Computed values

formula; space group; case; theory; remark; result; experiment
Cs₂ThSnTe₄; P2/m, No. 10; Mössbauer hyperfine parameters of 119Sn; r2SCAN+rVV10; -; "Sn Mössbauer shift δ (w.r.t. CaSnO₃ or SnO₂) 3.73 mm/s; ΔE_Q(Sn) -0.29 mm/s; EFG V_zz (Sn) 3.54 ×10²¹ V/m²; Sn quadrupolar asymmetry parameter η_Q 0.03"; -
3R-indium(II) selenide; -; -3% strain applied along the [11̄00] axis; PBEsol+D3(BJ); -; average volume per atom 28 Å3/atom; -
Ta₃Rh₄Pd; Pmma, No. 51; -; r2SCAN; -; mean imaginary part of the interband dielectric function from 800 to 2500 nm 60; -
LiErIn₂Cl₆; P2₁/c, No. 14; -; r2SCAN+rVV10; -; "density-of-states mass of conduction electrons 1.4 m_0; effective density of states in the conduction band at 300 K 4e+19 per cm³; energy separation between the two lowest conduction bands 0.00 eV; effective mass of a hole (m*_h) 1.8 m_0; m_h* (DOS) 3.4 m_0; effective density of states in the valence band at 300 K 1.6e+20 per cm³"; -
LaHfCu₁₀; Pmmm, No. 47; -; r2SCAN; -; DOS at the Fermi level 0.60 per eV per atom; -
gamma-titanium monoaluminide; P4/mmm, No. 123; substitutional Ga impurity at the Al site (Ga_Al), substituted fraction x = 1/16; r2SCAN; -; energy of substitution -0.2 eV; -
Ca₂Ag₃Zn₅; P4̄m2, No. 115; -; r2SCAN; -; "nearest-neighbour spacing d(Zn–Zn) 2.55 Å; first-neighbor distance r(Ag–Zn) 2.58 Å; nearest-neighbour spacing d(Ag–Ag) 2.74 Å; first-neighbor distance r(Ca–Zn) 3.13 Å"; -
CaO; Pm-3m; -; r2SCAN+rVV10; -; average volume per atom 12 Å3/atom; CaO (Fm-3m): volume = 13.91 Å³/atom (diffraction)
Cs2Cu2SeS; Amm2; -; r2SCAN+rVV10; -; "first-neighbor distance r(Cu–S) 2.14 Å; first-neighbor distance r(Cu–Se) 2.27 Å; first-neighbor distance r(Cs–S) 3.49 Å; first-neighbor distance r(Cs–Se) 3.58 Å"; -
lanthanum oxide nitrate (LaO(NO₃)); Pmmn, No. 59; -; r2SCAN; has imaginary modes; "maximum imaginary frequency in the phonon spectrum (given as negative) -74 cm^-1; frequency of the highest phonon mode 1598 cm^-1; frequency of the uppermost LO branch as q → 0 1598 cm^-1"; -
cubic NaF(100) grown on tetragonal SrO₂(001); -; -; r2SCAN+rVV10; -; "work of separation W_sep 0.332 J m⁻²; smallest cross-interface atomic separation 2.63 Å; interface dipole Δ -0.442 eV"; -
ScHf5N4; C2/m; -; PBEsol; -; near-Fermi-level density of states (DOS, window half-width ≈ 0.2 eV) 0.463 states/eV per atom; -